The electron affinity of chlorine is 3.61 eV. What is the electron affinity of argon? It is zero or negative, since the atom doesn't bind an extra electron.